- Tl-2212 (Ba2CaCu2O8Tl2): MS2 (remark: in its own antiferromagnetic order) magnetic moment per atom 0.00 Bohr magnetons per atom
- LiMnTiO4 in C2/c: r2SCAN+U magnetic moment per atom 0.00 Bohr magnetons per atom
- HgMo6 in P4/nmm: r2SCAN magnetic moment per atom 0.00 Bohr magnetons per atom
- B16FeMn3 in P2/m: r2SCAN (remark: the magnetic order is undecided) magnetic moment per atom 0.03 Bohr magnetons per atom
- BiNaSe2 in P41212: r2SCAN+rVV10 magnetic moment per atom 0.00 Bohr magnetons per atom
- BaSi2B2O8 in Pnma: r2SCAN magnetic moment per atom 0.00 Bohr magnetons per atom
- Fe8GaNb3 in P3m1: r2SCAN magnetic moment per atom 1.35 Bohr magnetons per atom
- CaEu2N4U in I4/mmm: r2SCAN magnetic moment per atom 1.75 Bohr magnetons per atom
- AgCl8Li2Re in P2/m: r2SCAN+rVV10 magnetic moment per atom 0.00 Bohr magnetons per atom
- AgCsMnTe3 in P21/m: r2SCAN+rVV10 magnetic moment per atom 0.52 Bohr magnetons per atom
- OSc4Tl2 in I4/mmm: r2SCAN magnetic moment per atom 0.00 Bohr magnetons per atom
- O2Pd in P-3m1: rev-vdW-DF2 magnetic moment per atom 0.00 Bohr magnetons per atom
- LiBaB8 in P4/nmm: r2SCAN magnetic moment per atom 0.00 Bohr magnetons per atom
- I2Mo in Cmce: r2SCAN-L magnetic moment per atom 0.00 Bohr magnetons per atom
- full-Heusler AlCo2Mn: r2SCAN+SOC magnetic moment per atom 1.04 Bohr magnetons per atom; vs lab value: saturation moment per atom = 0.99 μB (polycrystal, 5 K, SQUID magnetometry)
- Ba2BiFeS5 in Pnma: r2SCAN0 (remark: in its own antiferromagnetic order) magnetic moment per atom 0.00 Bohr magnetons per atom
- MnPt12Ti3 in Im-3m, in the unit cell of MnCr3Pt12: r2SCAN magnetic moment per atom 0.33 Bohr magnetons per atom
- Co4Rh in I4/m, (001) plane strained biaxially by +1%: r2SCAN magnetic moment per atom 1.72 Bohr magnetons per atom
- CuRh3Y2 in R-3m: PBEsol magnetic moment per atom 0.00 Bohr magnetons per atom
- CrInSe4Zn in Imma: r2SCAN magnetic moment per atom 0.00 Bohr magnetons per atom
- F8FeNa5 in Cmmm: r2SCAN+U magnetic moment per atom 0.36 Bohr magnetons per atom
- GaPu3 in P4mm: rev-vdW-DF2 magnetic moment per atom 0.00 Bohr magnetons per atom
- Hf2Fe7 in C2/m: PBEsol magnetic moment per atom 1.48 Bohr magnetons per atom
- CGa2Gd6O in Fm-3m: LDA+U magnetic moment per atom 4.31 Bohr magnetons per atom
- Ag4Al5Co in P4/mmm: r2SCAN magnetic moment per atom 0.09 Bohr magnetons per atom
- O12P2SScTa in Cc: r2SCAN magnetic moment per atom 0.00 Bohr magnetons per atom
- ordered Mg0.8Zn0.2S in R3m: HSE06 magnetic moment per atom 0.00 Bohr magnetons per atom
- AgGeLiO2 in P21/c: r2SCAN magnetic moment per atom 0.00 Bohr magnetons per atom
- ordered ZnGa0.5Al0.5 in R-3m: r2SCAN+rVV10 magnetic moment per atom 0.00 Bohr magnetons per atom
- MnO6TeY in C2/c: r2SCAN+U magnetic moment per atom 0.00 Bohr magnetons per atom
- Co2FeGa in Fm-3m: PBE magnetic moment per atom 1.26 Bohr magnetons per atom; vs lab value: saturation moment per atom = 1.29 μB (at 4.2 or 5 K)
- Fe3Ir in Immm: r2SCAN magnetic moment per atom 2.38 Bohr magnetons per atom